DFT results

Q: What does GGA-PBEsol give for orthorhombic CdP₂ (cadmium diphosphide) [#33]?
A: The wavenumber of the lowest-lying optical phonon at the Brillouin zone centre (negative if imaginary) is 55.06 cm-1, the isotropically averaged linear thermal expansion coefficient (TEC) at room temperature is 6.021 ppm/°C, the Grüneisen parameter at room temperature is 0.719, the isobaric heat capacity at room temperature is 65.88 J/(mol K) and the third-law entropy at 298.15 K is 88.71 J/(mol K).
In the lab, CdP2 (P43212) shows a heat capacity of 68.19 J/(mol K) (300 K).

Task: estimate the GGA-PBEsol result for calcite-type cadmium carbonate (CdCO3) (at 4.5 GPa).
Answer: wavenumber of the lowest-lying optical phonon at the Brillouin zone centre (negative if imaginary) 67.33 cm-1, isotropically averaged linear thermal expansion coefficient (TEC) at room temperature 5.811 ppm/°C, Grüneisen parameter at room temperature 0.817, isobaric heat capacity at room temperature 80.50 J/(mol K) and third-law entropy at 298.15 K 95.00 J/(mol K)
Experiment gives CdCO3 (G0_2 (calcite type), R-3c) at ambient pressure a heat capacity of 82.39 J/(mol K) (298.15 K). Experiment gives CdCO3 (R-3c) at ambient pressure a standard entropy of 25.2 cal/(mol K) (298 K). Experiment gives CdCO3 (calcite type, R-3c) at ambient pressure a linear thermal expansion coefficient of 18.98 10⁻⁶/K (along c, 298 K).